First-principles data

- YBiBr6 (space group C2): r2SCAN+rVV10 shifted to the HSE06 gap refractive index at long wavelengths 2.07, electronic permittivity 4.29, refractive index at 589 nm 2.16, birefringence at long wavelengths 0.053, birefringence at 589 nm 0.063, Abbe number 16
- CuTaO3 (space group No. 12): r2SCAN meta-GGA distance to the next valence band 0.00 eV
- W2MnFe3 (space group P63/mmc): r2SCAN meta-GGA volume 12.6 Å³ per atom
- MgCdZn2O4 (space group No. 111): DFT (PBEsol) elastic Debye temperature 353.3 K
- La6Ge3TeSe2 (space group No. 12): r2SCAN+rVV10 nearest neighbours (La–Ge) 3.03 Å, nearest neighbours (La–Se) 3.16 Å, nearest neighbours (La–Te) 3.24 Å
- KV3F9 (space group No. 38): r2SCAN+U theoretical whole band gap of the insulating spin 6.97 eV
- åkermanite-type Ba2CoGe2O7: r2SCAN+U largest atomic moment 2.52 μB, magnetisation 0.00 T, lead of parallel spins over the best other order -3 meV per magnetic atom; vs lab value: ordered moment 2.7 μB (melilite type, orthorhombic Cmm2 description, single crystal, for Co, 4 K, spherical neutron polarimetry), saturation moment per atom 0.2583 μB (in a saturating field, along c, 0.5 K, pulsed-field magnetization)
- Mg6SeS5 (space group No. 12), negative charge carriers (e⁻): r2SCAN + SOC Seebeck coefficient at 300 K (doping 1e+18 per cm³) -455 μV/K, Seebeck coefficient at 300 K (doping 1e+19 per cm³) -261 μV/K, Seebeck coefficient at 300 K (doping 1e+20 per cm³) -97 μV/K, Seebeck coefficient at 300 K (doping 1e+21 per cm³) -26 μV/K
- (001) Zn4(P2S6)3 surface (space group No. 12), top layer 3 S, then 2 S, from the bulk band edges: r2SCAN+rVV10 surface ionization energy 6.28 eV
- Y8Sb4AsSe3 (space group R-3m): r2SCAN+rVV10 states at Fermi level with spin-orbit coupling 0.33 per eV per atom
- Fe3Al (space group No. 123): r2SCAN meta-GGA magnetisation 1.77 T, spin polarisation at Fermi level -24 %; vs lab value: Fe3Al (Fm-3m): saturation magnetisation 1.4 T
- Hf3TiRh2 (space group No. 99): r2SCAN meta-GGA unscreened plasma energy of free electrons 4.01 eV, least unscreened plasma energy over polarisations 3.42 eV, lowest plasmon 15.23 eV, sunlight absorbed by an opaque piece 42 %, daylight through a 10 nm film 18 %, width of hyperbolic range 0.00 eV